Computed values

[PBE0] wurtzite GaAs in P63mc, at 0.5 GPa: calculated VBM–CBM gap = 1.50 eV [measured: GaAs (phase not stated) at ambient pressure: band gap = 1.42 eV (crystalline material)]
[an independent-particle absorption spectrum (r2SCAN+rVV10, shifted to HSE06's gap)] ordered GaSe0.25S0.75 in P3m1, no. 156: birefringence at 589 nm = 0.046, RI at 589 nm = 2.70, calculated blueshift of the optical absorption onset from the electronic band gap = 0.25 eV
[a learned potential, on a structure that the potential relaxed and DFT didn't] LiCoN in P2_1/c, no. 14: equilibrium volume V_0 from ML force field relaxation only (no DFT relaxation) = 10.18 Å3/atom, formation energy from a machine-learning potential on its own relaxed structure without DFT relaxation = -0.221 eV/atom, MLIP energy above competing phases (MLIP-relaxed structure, no DFT relaxation) = 6 meV/atom
[DFT-r2SCAN] ordered PbSe0.5Te0.5 in Pm, no. 6, -3% biaxial strain in the (010) plane: hole effective mass (harmonic mean over directions) = 0.113 m_0, mean biaxial stress (tension positive) = -2.801 GPa
[r2SCAN] GaAs with 6% GaSb, doped with 10^19.28 cm⁻³ Be, grown at 550 °C with anion share 0.7: log10 of the hole concentration in cm⁻³ = 19.28, compensating charge density (log10 of the value in cm⁻³) = 12.45, chemical potential excess over saturation = -0.369 eV
[r2SCAN+rVV10] Ca5Sb2O2 in P4/mmm: atomic volume = 23.1 Å3/atom
[DFT-PBEsol] CaAl2Si2-type BaCd2As2: unit cell dimension a = 4.503 Å, unit cell dimension c = 7.606 Å, ρ_calc = 6.364 g/cm³, mean nearest-neighbour (NN) spacing = 2.838 Å [measured: a = 4.516 Å (powder, Guinier X-ray diffraction)]
[GLLB-SC] B3 AlSb: calculated VBM–CBM gap = 2.04 eV [measured: band gap = 1.65 eV (indirect)]
[DFT-r2SCAN] MgCu4P2 in R-3m, no. 166: ρ_calc = 5.91 g/cm³, atomization energy per atom = 3.64 eV/atom, total density of states (TDOS) at E_F = 0.148 per eV per atom
[DFT-r2SCAN] ZrVH4 in P4/mmm, no. 123: ρ_calc = 5.12 g/cm³, energy relative to the most stable decomposition products = 19 meV/atom, atomization energy per atom = 3.72 eV/atom, total density of states (TDOS) at E_F = 0.20 per eV per atom
[DFT-r2SCAN] LiCaSb in P6_3/mmc, no. 194: E_f = -1.08 eV/atom
[DFT-PBE] NaLa2FeO6 in P2_1/c, no. 14: calculated VBM–CBM gap = 1.03 eV
[PBEsol, quasi-harmonic to first order] NiSi2P3 in Cm, no. 8: average linear thermal expansion coefficient at room temperature (PBEsol) = 2.7 10⁻⁶/K, average α_L (PBEsol, 300–1000 K) = 4.0 10⁻⁶/K, average Grüneisen parameter at room temperature (PBEsol) = 0.45, α_V B_T (300 K, PBEsol) = 0.92 MPa/K
[AM05] ordered W0.625Mo0.375 in R32, no. 155: atomic volume = 15.8 Å3/atom
[DFT-HSE06] LiNbO3-type ZnGeO3: atomic volume = 9.5 Å3/atom
[DFT-r2SCAN] LaPt2Ge2 in I4/mmm, no. 139: ρ_calc = 11.30 g/cm³, energy relative to the most stable decomposition products = 72 meV/atom, atomization energy per atom = 5.58 eV/atom, total density of states (TDOS) at E_F = 0.36 per eV per atom